First-principles data

According to r2SCAN meta-GGA, NbPd6Sb (P4/mmm) has a plasma frequency of 3.47 eV, a rms Fermi velocity of 3.48 ×10⁵ m/s, a resistivity times mean free path of 16.0 ×10⁻¹⁶ Ω m², a lowest plasma frequency of 3.27 eV, a highest plasma frequency of 3.57 eV and a resistivity times mean free path along best axis of 15.5 ×10⁻¹⁶ Ω m².
According to r2SCAN with HSE06 band edges, the point defect S_i in sulvanite-type Cu3NbS4 has a unpaired electrons (charge +1) of 1 and a unpaired electrons (charge 0) of 0.00.
At the r2SCAN meta-GGA level, LiLaTl2 (Fm-3m) shows a permittivity at 633 nm (ε1) of -8.5 and a permittivity at 633 nm (ε2) of 15.
According to r2SCAN meta-GGA, Ag7ZnGa7RhTe4S12 (P1) has a formation energy of -0.50 eV per atom.
At the r2SCAN meta-GGA level, W2CuP3 (C2/m) shows an interband ε2 (0.5 eV) of 58, an interband ε2 (0.75 eV) of 47, an interband ε2 (1 eV) of 37, an interband ε2 (1.25 eV) of 32, an interband ε2 (1.5 eV) of 25 and an interband ε2 (2 eV) of 18.
According to r2SCAN meta-GGA, Hf2InSi2 (Immm) has a density of 9.737 g/cm³, a mean distance to the nearest neighbour of 2.598 Å, a lattice constant a of 3.993 Å, a lattice constant b of 5.871 Å, a lattice constant c of 7.682 Å and a mean distance from the In site to its 4 nearest neighbours of 2.662 Å.
According to r2SCAN+rVV10 with HSE06 band edges, the point defect V_Sn in Cu2MgSnTe4 (I-42m) (in the growth that favours it most) has a formation energy with Fermi level at valence band top (charge +2) of 2.07 eV, a formation energy with Fermi level at valence band top (charge +1) of 2.38 eV, a formation energy with Fermi level at valence band top (charge -2) of 3.81 eV, a formation energy with Fermi level at valence band top (charge -3) of 4.59 eV and a formation energy with Fermi level at valence band top (charge -4) of 6.18 eV.
At the r2SCAN meta-GGA level, ScOsH5 (Cmcm) shows a field gradient Vzz (Sc) of -2.12 ×10²¹ V/m², a field gradient's asymmetry (Sc) of 0.05, a quadrupole coupling size (Sc) of 11.3 MHz and a highest NQR line (Sc) of 2.41 MHz.
According to r2SCAN+rVV10, TiAlN2 (I4_1/amd) has a formation energy of -1.63 eV per atom.
At the HSE06 hybrid DFT level, the point defect K_i in KCuS (Pnma) shows a transition level above valence band (+1/0) of 2.73 eV and a transition level below conduction band (+1/0) of 0.21 eV.
According to r2SCAN meta-GGA, NaFeHfS3 (P-1) has a distance to the next valence band of its spin of 0.19 eV.
According to r2SCAN+SOC, electron carriers in K2ZrSi3O9 (P6_3/m) has a highest power factor over relaxation time (600 K) of 21 ×10¹⁰ W/(m K² s) and a highest power factor over relaxation time (900 K) of 25 ×10¹⁰ W/(m K² s).
According to r2SCAN+rVV10, Cs2SrHg2I6 (C2/m) has an energy above hull of 71 meV/atom, a cohesive energy of 2.48 eV/atom, a density of 4.95 g/cm³ and a formation energy with spin-orbit coupling of -1.224 eV/atom.
According to r2SCAN meta-GGA, hexagonal MnNiGa (P63/mmc) has a log moment slope with log volume of 0.38 and a hydrostatic bulk modulus of 139 GPa. Measurements on it find a bulk modulus of 93.7 GPa (hexagonal, low-pressure, 300 K, synchrotron powder XRD in diamond anvil cell).
At the r2SCAN+U level, PbCrO3 (Pm-3m) shows a log moment slope with log volume of 0.76.
At the MACE-MPA-0 (machine-learned potential) level, DyZnSi (P-6m2) shows an elastic constant C44 of 59.62 GPa, a Poisson's ratio (Hill average) of 0.215, a longitudinal speed of sound in a polycrystal of 4.920 km/s, a transverse speed of sound in a polycrystal of 2.966 km/s and an elastic Debye temperature of 361.5 K.
According to r2SCAN+rVV10 with HSE06 band edges, AgInSe2(101) on top of Bi2Se3O10(100) has a valence offset (film less substrate) of 3.57 eV.
At the r2SCAN meta-GGA level, TbNi2P2 (I4/mmm) shows a nearest neighbours (Ni–P) of 2.26 Å and a nearest neighbours (Tb–P) of 2.97 Å.
At the r2SCAN+rVV10 level, MgCd2Te3 (Cc) shows a formation energy of -0.69 eV per atom.
At the r2SCAN meta-GGA level, K2AgF5 (C2/c) shows a distance to the next valence band of its spin of 0.00 eV.
According to HSE06 hybrid DFT, CsAgHfSe3 (P2_1/m) has a calculated band gap of 1.38 eV.
According to r2SCAN+SOC, holes in Mg3MoN4 (Pmn2_1) has a highest power factor over relaxation time (300 K) of 19 ×10¹⁰ W/(m K² s), a highest power factor over relaxation time (600 K) of 33 ×10¹⁰ W/(m K² s) and a highest power factor over relaxation time (900 K) of 39 ×10¹⁰ W/(m K² s).
At the r2SCAN+rVV10 with HSE06 band edges level, interstitial F in zinc-blende InP (F-43m) (in the growth that favours it most) (remark: further charges may be stable) shows a formation energy with Fermi level at valence band top (charge +1) of 1.42 eV and a formation energy with Fermi level at valence band top (charge -1) of 1.62 eV.
At the r2SCAN meta-GGA level, BaCuZn (P-6m2) shows a field gradient Vzz (Ba) of -6.66 ×10²¹ V/m², a field gradient's asymmetry (Ba) of 0.00, a quadrupole coupling size (Ba) of 38.0 MHz, a highest NQR line (Ba) of 19.0 MHz, a field gradient Vzz (Cu) of 4.34 ×10²¹ V/m² and a field gradient's asymmetry (Cu) of 0.00.